Q: What does HSE06 give for P-4m2 HgCdTe2(112) [zincblende (110)] on P-4m2 InGaSb2(112) [zincblende (110)], fit 4 (remark: not checked against measurements)?
A: The ΔE_v (HgCdTe2 relative to InGaSb2) is -0.51 eV and the ΔE_c (HgCdTe2 relative to InGaSb2) is -0.17 eV.

Task: estimate the MGGAC result for Ta4AlSi (P4/mcc).
Answer: density of states within about 0.4 eV of the Fermi energy 0.526 states/eV per atom

Q: What does r2SCAN give for a ScPtAl(101) slab (Pnma, orthorhombic)?
A: The work function is 3.65 eV.

Q: What does r2SCAN give for the (110) surface of LiBH3 (C2/m)?
A: The specific surface energy is 0.16 J/m^2.

Q: What does r2SCAN give for MoPd5Au2 (I4/mmm)?
A: The DOS at E_F with SOC is 0.65 per eV per atom.

Q: What does r2SCAN give for ordered Mg2.5Zn0.5Ga2 (P4/mmm, tetragonal)?
A: The ε_2^inter(0.5 eV) is 106, the ε_2^inter(0.75 eV) is 61, the ε_2^inter(1 eV) is 25, the ε_2^inter(1.25 eV) is 12, the ε_2^inter(1.5 eV) is 6.4 and the ε_2^inter(2 eV) is 3.1.

Task: estimate the r2SCAN result for HfNiZn (P-62m).
Answer: single-crystal elastic constant C11 216 GPa, single-crystal elastic constant C12 112 GPa, single-crystal elastic constant C13 140 GPa, single-crystal elastic constant C33 172 GPa and single-crystal elastic constant C44 83.8 GPa

Q: What does r2SCAN+U give for MnV2TeO7 (P-1, triclinic)?
A: The EFG V_zz (Mn) is -0.97 ×10²¹ V/m², the manganese electric field gradient (EFG) asymmetry parameter is 0.54, the magnitude of the Mn quadrupole coupling constant is 7.77 MHz, the maximum manganese nuclear quadrupole resonance (NQR) frequency is 2.22 MHz, the EFG V_zz (Te) is -48.1 ×10²¹ V/m² and the tellurium electric field gradient (EFG) asymmetry parameter is 0.20.

Q: What does r2SCAN+rVV10 with HSE06 band edges give for F incorporated on the Se sublattice in BaLaAgSe2S (Cmcm, orthorhombic) (at the defect's most favorable μ limit) (remark: further charges may be stable)?
A: The formation energy with the Fermi level at midgap is 1.66 eV.

Task: estimate the r2SCAN result for BaLaCuS3 (Pnma).
Answer: Ba phonon band center 94 1/cm, La phonon band center 105 1/cm, Cu phonon band center 111 1/cm and S phonon band center 217 1/cm

Q: What does r2SCAN+rVV10 with HSE06 band edges give for Fm-3m NiO(100) on P42/mnm MnO2(100)?
A: The ΔE_v (NiO relative to MnO2) is -0.02 eV and the ΔE_c (NiO relative to MnO2) is 2.83 eV.

Q: What does PBE0 give for Li incorporated on the Zn sublattice neighboring a Ga-site vacancy in InGaZnO4 (IGZO) (P2/m, monoclinic) (ordered alloy structure) (remark: Li_Zn–v_Ga(-3) can rearrange into a lower defect; Li_Zn–v_Ga can rearrange into a lower defect; v_Ga(-2) can rearrange into a lower defect; v_Ga can rearrange into a lower defect)?
A: The E_bind (energy released on pairing) for Li(Zn)^{-} + V(Ga)^{2-} -> (Li(Zn)-V(Ga))^{3-} is -0.34 eV.

Task: estimate the GW (G₀W₀@PBE) result for AgAuCl4 (silver tetrachloroaurate) (C2/m, monoclinic) (uniaxial strain ε = +4.5% along [001]).
Answer: calculated lowest direct band-gap energy E_dir 2.946 eV

Q: What does r2SCAN+rVV10 give for InHf4Te8 (R-3m)?
A: The number of electrons in occupied 5s states per In atom is 1.7, the DOS-weighted average of E − E_F over occupied In 5s states is -4.21 eV, the number of electrons in occupied 5p states per In atom is 1.3, the number of electrons in occupied 5d states per Hf atom is 2.9, the number of electrons in occupied 5s states per Te atom is 1.7 and the DOS-weighted average of E − E_F over occupied Te 5s states is -11.71 eV.

Task: estimate the r2SCAN result for Zr2ON2 (Cm).
Answer: convex hull distance ΔE_hull 71 meV per atom, cohesive energy 7.09 eV per atom and density ρ 6.20 g cm⁻³

Q: What does r2SCAN give for Rb2TaPo3O12 (R-3m, rhombohedral)?
A: The R at λ = 450 nm is 19 %, the R at λ = 550 nm is 15 %, the R at λ = 633 nm is 17 % and the R at λ = 650 nm is 16 %.

Task: estimate the r2SCAN+rVV10 result for Tl2HgSnS4 (I-42m).
Answer: electron effective mass 0.57 m0

Task: estimate the r2SCAN shifted to the HSE06 gap result for LiBa3RuO6 (R-3c, rhombohedral).
Answer: refractive index for 589 nm light polarised normal to the c axis 2.24 and refractive index for 589 nm light polarised parallel to the c-axis 2.31

Q: What does r2SCAN give for HfO2 (hafnia) (Pmn2_1, orthorhombic) (remark: without LO-TO splitting)?
A: The ω_max(Γ) is 691 1/cm.
When HfO2 (P21/c) is measured, the highest zone-centre phonon is 773 cm⁻¹ (Raman scattering).

Task: estimate the HSE06 + spin-orbit coupling result for Hg2GeSiP4 (I-4).
Answer: S_undoped(900 K) with DOS scattering -746 μV K⁻¹

Task: estimate the PBEsol result for ZrGeO4 (zirconium germanate) (I4_1/a, tetragonal) (+4.5% isotropic strain within the (001) plane).
Answer: calculated bandgap energy 3.19 eV

Q: What does HSE06 give for Zr3RuZn2 (P4/mmm, tetragonal)?
A: The ΔH_f is -0.47 eV per atom.

Q: What does r2SCAN give for AgZnF3 (R-3, rhombohedral) (remark: without LO-TO splitting)?
A: The ω_max(Γ) is 438 1/cm.

Q: What does r2SCAN give for Si(111) covered by PtSi, with segregated B?
A: The areal energy density of the interface is 0.92 J/m^2.